First-principles data

compound & space group & method & remark & bulk modulus K [GPa] & observed \\
\hline
TaVP & Pnma & DFT (r2SCAN) & - & 241 & - \\
alpha-P4S4 & C2/c & r2SCAN+rVV10 & - & 13 & - \\
LaMg₅Sb₄ & P3̄m1 & r2SCAN+rVV10 & - & 50 & - \\
LaVO₄ & I4₁/a & DFT (r2SCAN) & - & 135 & LaVO4 (P21/c): bulk modulus = 99 GPa (equation of state) \\
OsAgO₄ & I4̄ & MACE-MPA-0 (machine-learned potential) & doubtful: it relaxed to a cell whose proportions differ from the given one's by over 8% & 12 & - \\
WTe₃O₁₂ & P2 & DFT (r2SCAN) & - & 83 & - \\
Ni4Al & I4/m & DFT (r2SCAN) & - & 201 & - \\
TiRu2Ge & Fm-3m & DFT-PBEsol & - & 253 & - \\
NbNiSi & Pnma & r2SCAN+rVV10 & - & 226 & - \\
TmCuAl & P6̄2m & DFT (r2SCAN) & - & 95 & - \\
AgCr5S8 & P21/m & DFT (r2SCAN) & - & 65 & - \\
LaPt₃B & P4mm & DFT (r2SCAN) & - & 176 & - \\
Sr₂NiRh₄As₃ & P4̄m2 & DFT (r2SCAN) & - & 126 & - \\
CuTaS3 & Pnma & DFT (r2SCAN) & - & 49 & - \\
Cs2CaZn2S4 & C2/m & DFT-PBEsol & - & 32 & - \\
C7H8Br2 & P-1 & r2SCAN+rVV10 & - & 10 & - \\